Computed values

crystal  symmetry  system  method  atomic volume [Å^3/atom]  observed
monoclinic TlBa2(OH)7  C2/c  -  r²SCAN  12  -
cubic Laves phase CaRh2  -  -  LDA  17  -
tetragonal Pb3Mg2S5  I4/mmm  -  r²SCAN  24  -
rhombohedral Ba3NiO4  R-3c  -  r²SCAN+rVV10  18  -
orthorhombic ZnAlAsO  Pca2_1  -  r²SCAN+rVV10  16  -
Ca2SiSe4  P21/m  -  r²SCAN+rVV10  25  -
triclinic Li7Mo12S16  P1  -  r²SCAN  17  -
monoclinic TlBiCdTe3  P2_1/m  -  r²SCAN+rVV10  34  -
monoclinic CaAl2Si6O16·5H2O  P2_1  -  r²SCAN  11  volume 11.36 Å³/atom (diffraction)
Pb3Cd3SSe5  P3m1  -  GGA-PBEsol  25  -
Li2SiO3  Cmc21  +1.2% uniaxial strain along [010]  PET-MAD-S 1.6+D3(BJ) (machine-learned potential)  10  unstrained Li2SiO3 (Cmc21): volume 9.84 Å³/atom (diffraction)
tetragonal CaCu2F6  I4/mmm  -  r²SCAN  12  -
tetragonal ScZrRuCo  P4mm  -2.4% equibiaxial strain in (100)  optPBE-vdW  16  -
trigonal Ta3MoN2  P3m1  +3% equibiaxial strain in (0001)  HISS+SOC  13  -
tetragonal MgPt2In  P4/mmm  -  r²SCAN  17  -
CaF2  P42/mnm  -  HSE  16  CaF2 (Fm-3m): volume 13.59 Å³/atom (diffraction)